Simulation summary

Crystal	Space group	Case	experiment	Method	Remark	Highest Γ-point phonon frequency [1/cm]
MgSnF6	Fm-3m	at 8 GPa	-	DFT-PBEsol	without LO-TO splitting	719
InGa4Al2As7	R3m, No. 160	-	-	MACE-MPA-0 (machine-learned potential)	without LO-TO splitting	336
AlAs	P42/mnm	-	AlAs (zinc blende, F-43m): highest zone-centre phonon = 363 cm⁻¹ (Raman)	DFT (r2SCAN)	without LO-TO splitting	378
LiHfRhGe	F-43m, No. 216	-	-	WC	without LO-TO splitting	411
rock-salt nickel oxide	-	-	highest zone-centre phonon = 399 cm⁻¹ (at room temperature, by infrared reflectivity, on a single crystal)	hybrid DFT (HSE06)	without LO-TO splitting	381
Al3Cu2	I4/mmm, No. 139	at p = 4 GPa	-	DFT-PBEsol	without LO-TO splitting	316
K2CaSnS4	P2/m	-	-	DFT-PBEsol	without LO-TO splitting	282
Hf3VNi4	P4/mmm	-	-	MACE-MPA-0 (machine-learned potential)	without LO-TO splitting	195
anti-Ruddlesden–Popper Ca4Bi2O	-	applied [100]–[001] shear of +4.5%	-	r2SCAN+D3(BJ)-ATM	without LO-TO splitting	328
CeFeGe3	I4mm	+2% uniaxial strain along [001]	-	DFT-PBEsol	without LO-TO splitting	328
PuSi3	Pm-3m	-	-	MACE-MPA-0 (machine-learned potential)	not the ground state; without LO-TO splitting	262
Ba2MgS2Br2	I4/mmm, No. 139	+2% biaxial strain parallel to (100), zero out-of-plane strain	-	DFT (r2SCAN)	without LO-TO splitting	362
BaSnN2	P4/nmm, No. 129	-	-	HISS	without LO-TO splitting	681
AgCdInSe3	Cm, No. 8	-	-	PET-OMat-S (machine-learned potential)	without LO-TO splitting	206
ZrSb2	I4/mcm	-	-	MACE-MPA-0 (machine-learned potential)	without LO-TO splitting	166
C12H24N2Se2	P-1, No. 2	-	-	rVV10	without LO-TO splitting	3170